Calculated properties

hafnium iodide HfI$_{4}$ (space group C2/c)
functional: HSE
theoretical minimum vertical gap between the valence and conduction bands: 2.86 eV
theoretical E$_{g}$^SOC: 2.55 eV
theoretical minimum direct band gap with spin-orbit coupling: 2.55 eV

BaAgBi intermetallic (space group P6$_{3}$/mmc)
functional: MACE-MPA-0 (machine-learned potential)
C$_{44}$: 19.26 GPa
Hill-averaged Poisson ratio: 0.227
longitudinal wave velocity of the polycrystalline aggregate: 2.722 km s⁻¹
shear sound speed (polycrystalline): 1.619 km s⁻¹
Debye temperature derived from elastic moduli: 165.3 K
observed: Debye temperature 173 K (single crystal, calorimetric, low-temperature Cp/T fit with T^3 and T^5 terms)

ScHfZnIn (space group P4mm)
functional: r²SCAN
compression modulus: 94 GPa

copper sulfide CuS (space group C2/m)
functional: PBEsol+DMFT
theoretical band-gap energy: 0.00 eV

BeMn2Se2Te (space group P3m1)
functional: HSE
remark: not the ground state
mean atomic volume: 25.0 Å³ per atom

Li3Pb2USe6 (space group C2/m, #12)
functional: r2SCAN+rVV10
CBM effective mass: 13.00 m_0

PtAu$_{2}$In$_{6}$ intermetallic (space group Immm)
functional: r²SCAN
E$_{form}$: -0.42 eV atom⁻¹

zirconium silicide Zr$_{2}$Si (space group P6$_{3}$/mmc)
functional: rSCAN
DOS near E$_{F}$ (about ±0.2 eV): 0.330 states/eV per atom